Simulation summary

WC predicts that KBiS2 [R-3m] (remark: doubtful: it includes the strain energy of another functional's geometry) has a formation energy of -0.83 eV/atom. DFT (PBEsol) gives Li8TeS3 [Pm-3m] a hole mass (harmonic mean over directions) of 0.603 m_e, a shear modulus (Hill average) of 28.11 GPa, a Young's modulus (Hill average) of 67.28 GPa, a highest zone-centre vibration of the computed cell of 508.3 cm⁻¹, an energy of mixing from Li2S and Li2Te in the Fm-3m structure of 35.51 meV/atom and a Poisson's ratio (Hill average) of 0.197. DFT (PBEsol) gives substitutional Fe on the Ti site (Fe_Ti) in rhombohedral BaTiO₃ (1 in 7) a largest spin moment on one atom of 1.688 μB. DFT (LDA) gives B1 NaBr (-1% biaxial strain in the (110) plane) a computed band gap of 3.85 eV. Experimentally, unstrained NaBr (Fm-3m) has a band gap of 7.4 eV. DFT (r2SCAN) gives rock-salt SrS a density of 3.60 g/cm³, an energy above competing phases of -381 meV/atom and a cohesive energy of 4.84 eV/atom. Measurements on it find a density of 3.7 g/cm³ (cubic, 288 K) and a cohesive energy of 218.4 kcal/mol. DFT (PBEsol) predicts that TaWSi [#156] has a density of 13.37 g/cm³, a mean distance to the nearest neighbour of 2.557 Å, a lattice constant a of 3.170 Å, a lattice constant c of 5.607 Å and a mean distance from the W site to its 6 nearest neighbours of 2.611 Å. r2SCAN+rVV10 gives ScTi₂B₂O₂ [#166] a density of 4.82 g/cm³, an energy above competing phases of 172 meV/atom, a cohesive energy of 6.77 eV/atom and a states at Fermi level of 0.46 per eV per atom. r2SCAN+rVV10 gives SrCaIBr3 [Pc] a density of 4.08 g/cm³, an energy above competing phases of 28 meV/atom and a cohesive energy of 3.90 eV/atom. hybrid DFT (HSE06) predicts that ScSn₂NbO₆ [#163] has a computed least direct gap of 2.86 eV. hybrid DFT (HSE06) gives ScUO₄ [#166] a computed band gap of 2.57 eV. DFT (r2SCAN) gives TaRe3 [Fm-3m] a shear modulus of 137 GPa and a Young's modulus of 361 GPa. DFT (r2SCAN) predicts that Ga₁₆O₂₃ [#166] has a density of 6.02 g/cm³, an energy above competing phases of 75 meV/atom and a cohesive energy of 4.82 eV/atom. DFT (r2SCAN) predicts that LaAlTiO5 [C2/m] has a density of 5.61 g/cm³, an energy above competing phases of 98 meV/atom and a cohesive energy of 6.74 eV/atom. DFT (r2SCAN) gives L21 YPd₂In a density of 8.99 g/cm³, an energy above competing phases of 10 meV/atom, a cohesive energy of 4.55 eV/atom and a states at Fermi level of 0.48 per eV per atom. GLLB-SC predicts that rock-salt LiCl (at 3 GPa) (remark: doubtful) has a hole mass (harmonic mean over directions) of 1.178 m_e. r2SCAN+rVV10 predicts that CdSbS₃ [#2] has a magnetic moment of 0.00 μB/atom. hybrid DFT (HSE06) predicts that BaPtTe [#198] has a computed least direct gap of 0.94 eV. DFT (PBEsol) gives Nb₆GaTe [#200] a magnetic moment of 0.00 μB/atom. DFT (r2SCAN) gives CaMgGe [P4/nmm] (gap: HSE06, wavelength: 1064, thickness: 500) a computed Kane energy of the transition across the least direct gap of 0.00 eV. TPSS gives CdSnO₃ [#12] (-2.4% uniaxial strain along [010]) (remark: doubtful) a hole mass (harmonic mean over directions) of 1.220 m_e. DFT (PBEsol) predicts that Li2AuGe [F-43m] has an elastic constant C44 of 66.58 GPa and a Poisson's ratio (Hill average) of 0.287. DFT (PBEsol) predicts that Ca₂N [#166] (at 2 GPa) has a density of states within about 0.2 eV of the Fermi level of 0.310 states/eV per atom, a mean Fermi velocity of 4.415 10⁵ m/s, a Drude plasma energy (mean over directions) of 2.704 eV, a Drude plasma energy (in the basal plane) of 3.226 eV, a Drude plasma energy (along c) of 1.054 eV and a resistivity times mean free path, ρλ (mean over directions) of 30.02 10⁻¹⁶ Ω m². As measured, Ca2N (R-3m) at ambient pressure has a plasma energy of 2.78 eV (Drude-Lorentz fit to reflectivity). r2SCAN+rVV10 predicts that PbTa₂O₅F₂ [#42] has a density of 9.03 g/cm³, an energy above competing phases of 80 meV/atom and a cohesive energy of 6.48 eV/atom. DFT (r2SCAN) gives Ba₃PbS₄ [#221] an electron effective mass of 0.26 m_e. PBE+U gives RbCoNb₂O₇ [#13] a formation energy of -2.50 eV/atom. GLLB-SC predicts that CdHgZnTe₃ [#44] has a hole mass (harmonic mean over directions) of 0.109 m_e. G0W0 with spin-orbit coupling gives Ge₂TeI₂ [#164] a computed band gap of 1.53 eV. DFT (PBE) predicts that Ba2Mg(BO3)2 [R-3m] has a density of 4.90 g/cm³, an energy above competing phases of -8 meV/atom and a cohesive energy of 6.08 eV/atom. DFT (PBE) predicts that KTiSe₂ [#166] has a density of 4.17 g/cm³, a cohesive energy of 4.04 eV/atom and a states at Fermi level of 0.33 per eV per atom. GW (G0W0@PBE) gives zinc-blende BP [F-43m] (+1.12% shear strain between [110] and [001]) a computed smallest direct gap of 4.180 eV. Measurements on BP (F-43m) find a smallest direct gap of 4.25 eV (film, photo- and electroreflectance). DFT (r2SCAN) gives Mg₄ScO₄N [#87] a volume of 9.9 Å³/atom. DFT (PBE) gives rock-salt KBr a computed smallest direct gap of 4.455 eV. Experiment gives KBr (Fm-3m) a band gap of 7.3 eV (threshold of recombination-luminescence excitation).